Computed values

We ran r2SCAN meta-GGA on CsNa2VSe4 (space group I-42m, tetragonal) and found that its r2SCAN gap without the coupling is 1.28 eV.

We ran r2SCAN with spin–orbit coupling on free holes in Cu2ZnSnSe2S2 (space group Fmm2, orthorhombic) (remark: The undoped crystal's own electrons and holes change the coefficient by 10 μV/K or more up to 10¹⁸ per cm³ at 300 K, up to 10¹⁹ at 600 K and up to 10²⁰ at 900 K, and the second set's often at heavier doping and lower temperature too. Those values, of which some even have their sign reversed, hang on the gap, and on giving electrons and holes the same relaxation time. r2SCAN usually makes a gap too narrow. HSE06 gives these bands a gap of 0.82 eV) and found that its Seebeck coefficient at 300 K (doping 1e+18 per cm³) is 278 μV/K, its Seebeck coefficient at 300 K (doping 1e+19 per cm³) is 293 μV/K, its Seebeck coefficient at 300 K (doping 1e+20 per cm³) is 150 μV/K and its Seebeck coefficient at 300 K (doping 1e+21 per cm³) is 66 μV/K.

We ran r2SCAN meta-GGA on Pd2ZnIn (space group P4/mmm, tetragonal) and found that its interband ε2 (3 eV) is 7.7 and its interband ε2 (5 eV) is 6.8.

When V3Te2 (space group I4/mmm, tetragonal) is calculated with r2SCAN+rVV10, the magnetisation is 0.10 T and the spin polarisation at Fermi level is 5 %.

We ran HSE06 hybrid DFT on PbTi3O7 (space group P2_1/m, monoclinic) and found that its volume is 13.3 Å³/atom.

When HoVO3 (space group Pnma) is calculated with r2SCAN+U, the free path beyond which half of the heat is carried at 300 K by the Boltzmann equation in r2SCAN+U is 58.0 nm and the share of the heat-carrying phonons' scattering that is by four-phonon collisions at 300 K by the Boltzmann equation in r2SCAN+U is 6.4 %.

When C15 CaAl2 is calculated with OFR2, the isotropic shear modulus is 44.4 GPa, the isotropic Young's modulus is 107 GPa, the isotropic Poisson's ratio is 0.207, the elastic constant C11 is 122 GPa, the elastic constant C12 is 30.6 GPa and the elastic constant C13 is 30.6 GPa. In the lab, it shows a Young's modulus of 85.5 GPa (nanoindentation) and a C11 of 97 GPa.

When Ca2RhPd (space group P4/mmm) is calculated with r2SCAN meta-GGA, the volume is 20.4 Å³/atom.

We ran r2SCAN meta-GGA on MnFe2CoP2 (space group Pmc2_1, orthorhombic) and found that its electrons per atom (filled shells, Mn 3d) is 5.7, its band centre from the Fermi level (filled shells, Mn 3d) is -2.82 eV, its electrons per atom (filled shells, Fe 3d) is 6.9, its band centre from the Fermi level (filled shells, Fe 3d) is -2.45 eV, its electrons per atom (filled shells, Co 3d) is 8.0 and its band centre from the Fermi level (filled shells, Co 3d) is -2.38 eV.

When NbMn2(111) (space group Fd-3m, cubic) is calculated with r2SCAN+rVV10, the surface energy is 2.61 J/m2.

When Fe6NiPt5 (space group Immm, orthorhombic) is calculated with r2SCAN meta-GGA, the shear modulus is 82.5 GPa, the Young's modulus is 219 GPa, the Poisson ratio is 0.33, the density is 14 g/cm³, the hydrostatic bulk modulus is 212 GPa and the universal anisotropy index is 0.95.

When RaGdF5 (space group C2/c, monoclinic) is calculated with r2SCAN meta-GGA, the energy above hull is 0.0 meV/atom, the cohesive energy is 5.70 eV/atom, the density is 7.03 g/cm³ and the formation energy with spin-orbit coupling is -4.288 eV/atom.

When SrHg2InBi (space group C2/m, monoclinic) is calculated with HSEsol (remark: doubtful), the density of states within about 0.2 eV of the Fermi level is 0.129 states/eV per atom.

We ran r2SCAN+U on SrCa7Mn6Ti2O23 (space group P1) and found that its mean Bader charge (Sr) is 1.59 e, its mean Bader charge (Ca) is 1.60 e, its mean Bader charge (Mn) is 1.93 e, its mean Bader charge (Ti) is 2.32 e and its mean Bader charge (O) is -1.26 e.

We ran r2SCAN+rVV10 on K4Ce3BiSe8 (space group R-3m, rhombohedral) and found that its energy above hull is 1 meV/atom, its cohesive energy is 4.31 eV/atom and its density is 4.77 g/cm³.

We ran r2SCAN meta-GGA on the (121) surface of NdAlO3 (space group Imma) (remark: 4f levels left out) and found that its surface ionization energy is 6.66 eV.

We ran r2SCAN+rVV10 shifted to the HSE06 gap on C22H4F10N4O2 (space group P-1, triclinic) and found that its refractive index at long wavelengths is 1.90, its electronic permittivity is 3.62, its refractive index at 589 nm is 2.03, its birefringence at long wavelengths is 0.768, its birefringence at 589 nm is 1.001 and its onset of direct absorption at 1 per μm is 3.35 eV.

We ran HSE06 hybrid DFT on SbRh3 (space group Pm-3m, cubic) ((001) in-plane biaxial strain of +2.4%, no out-of-plane cell relaxation) and found that its calculated band gap is 0.00 eV.

When As2Te2S (space group R-3m) is calculated with r2SCAN with spin–orbit coupling (remark: The undoped crystal's own electrons and holes change the coefficient by 10 μV/K or more up to 10¹⁸ per cm³ at 600 K and up to 10¹⁹ at 900 K, and the second set's often at heavier doping and lower temperature too. Those values hang on the gap, and on giving electrons and holes the same relaxation time. r2SCAN usually makes a gap too narrow. HSE06 gives these bands a gap of 0.81 eV), the undoped carriers of each sign (600 K) is 1.4e+17 per cm³ and the undoped carriers of each sign (900 K) is 2.4e+18 per cm³.

We ran r2SCAN meta-GGA on Sc2Ni2In (space group Cmmm, orthorhombic) and found that its field gradient Vzz (Sc) is -1.44 ×10²¹ V/m², its field gradient's asymmetry (Sc) is 0.47, its quadrupole coupling size (Sc) is 7.65 MHz, its highest NQR line (Sc) is 1.60 MHz, its field gradient Vzz (Ni) is 6.02 ×10²¹ V/m² and its field gradient's asymmetry (Ni) is 0.83.

We ran PET-OMAD-S (machine-learned potential) on TiSi2C3 (space group P3m1, trigonal) and found that its formation energy is -0.16 eV/atom.

We ran r2SCAN+U on LaBiZnFeO6 (space group Pc, monoclinic) and found that its elastic constant (C46) is -5.1 GPa.

We ran r2SCAN meta-GGA on Rh3BiH (space group Pm-3m, cubic) and found that its interband ε2 (3 eV) is 18 and its interband ε2 (5 eV) is 7.7.

When Ru4Rh4Pt (space group I4/mmm, tetragonal) is calculated with r2SCAN meta-GGA, the volume is 13.8 Å³/atom.

We ran DD-RSH-CAM on O(i) in Ge(SeO3)2 (space group Pa-3, cubic) (remark: further charges may be stable) and found that its transition level above valence band (+1/0) is 2.60 eV, its transition level below conduction band (+1/0) is 4.35 eV, its transition level above valence band (0/-2) is 4.92 eV and its transition level below conduction band (0/-2) is 2.03 eV.

We ran GW (G0W0@HSE06) on LaMoO4 (space group C2/c, monoclinic) and found that its calculated least direct gap is 1.89 eV, its calculated band gap with spin-orbit coupling is 1.87 eV, its quasiparticle weight at valence top is 0.79 and its quasiparticle weight at conduction bottom is 0.80.

When BaLa2Ni9 (space group R-3m, rhombohedral) is calculated with r2SCAN with spin–orbit coupling, the spin magnetisation is 0.10 T.

When BaCa5Te6 (space group C2/m, monoclinic) (calculated at 600 K) is calculated with r2SCAN+rVV10, the median free path (heat carriers) is 23 nm, the median speed (heat carriers) is 1.9 km/s and the median lifetime (heat carriers) is 11 ps.

When Sr2Rh7P6 (space group P-42_1m, tetragonal) is calculated with r2SCAN meta-GGA, the states at the Fermi level per eV per atom of its element (Sr 4d) is 0.29, the states at the Fermi level per eV per atom of its element (Rh 4d) is 0.58 and the states at the Fermi level per eV per atom of its element (P 3p) is 0.28.

When Y2Zr2N3 (space group C2/m) is calculated with r2SCAN meta-GGA, the mean on site force constant (Y) is 188 N/m, the mean on site force constant (Zr) is 216 N/m and the mean on site force constant (N) is 157 N/m.

When PuCu6Al6 (space group Immm) is calculated with r2SCAN meta-GGA, the nearest neighbours (Cu–Cu) is 2.49 Å, the nearest neighbours (Cu–Al) is 2.52 Å and the nearest neighbours (Pu–Al) is 2.97 Å.

When v(Nb)^0 in Cs2LiNbS4 (space group P-1, triclinic) (Nb-rich limit) is calculated with r2SCAN+rVV10 (remark: ends as S on Nb's site beside a vacancy of S), the unrelaxed formation energy is 10.86 eV and the change of net moment is 1 μB.